Computed values

ScNi2 in Fd-3m by PBE => enthalpy of formation -0.53 eV per atom; vs measured: formation enthalpy = -129 kJ/mol, or -0.446 eV per atom (by direct synthesis calorimetry)
K3Ca2U3S8 in R-3m, No. 166 by r2SCAN => enthalpy of formation -1.94 eV per atom
Na2AlBS4 in P2/c, No. 13 by r2SCAN+rVV10 => enthalpy of formation -1.15 eV per atom
SrPd2Hg in R-3m, No. 166 by r2SCAN => enthalpy of formation -0.59 eV per atom